Measured properties

| composition | unit-cell volume, measured |
|---|---|
| C10H7N2 (P-1, Z = 2, 150 K, diffraction) | 383.8 Å³, or 10.10 Å³ per atom |
| V5Si3 (W5Si3 type, I4/mcm, Z = 4) | 420.3 Å³, or 13.14 Å³ per atom |
| Nb3Al (Cr3Si type, Pm-3n, 8 atoms per cell) | 139.6 Å³, or 17.44 Å³ per atom |
| Gd4Au2O9 (Pbcn, Z = 4, diffraction) | 870.1 Å³, or 14.50 Å³ per atom |
| LaNi5 (P6/mmm, Z = 1, diffraction) | 86.51 Å³, or 14.42 Å³ per atom |
| CuH3C5BrN2O2 (Pmc21, Z = 2, 293 K, diffraction) | 351.2 Å³, or 12.54 Å³ per atom |
| LiMgP (antifluorite type, F-43m, 12 atoms per cell) | 218.2 Å³, or 18.18 Å³ per atom |
| V3Pd (Pm-3n, 8 atoms per cell, diffraction) | 112.5 Å³, or 14.07 Å³ per atom |
| Ba2WO5 (Pnma, Z = 4, single crystal, single-crystal X-ray diffraction) | 483.9 Å³, or 15.12 Å³ per atom |
| MgS (Fm-3m, 8 atoms per cell, powder, X-ray diffraction) | 141.4 Å³, or 17.68 Å³ per atom |
| MnB (Pnma, Z = 4, diffraction) | 68.61 Å³, or 8.58 Å³ per atom |
| CuMgSb (cubic fluorite-like, F-43m, 12 atoms per cell) | 232.8 Å³, or 19.40 Å³ per atom |
| InPH2O5 (P-1, Z = 2, diffraction) | 185.1 Å³, or 10.28 Å³ per atom |
| Al3Ti (tetragonal, I4/mmm, 16 atoms per cell) | 253.4 Å³, or 15.83 Å³ per atom |
| YbBrO (P4/nmm, 6 atoms per cell, diffraction) | 119 Å³, or 19.84 Å³ per atom |
| CsMgPH12O10 (P63mc, Z = 2, 293 K, diffraction) | 489 Å³, or 9.78 Å³ per atom |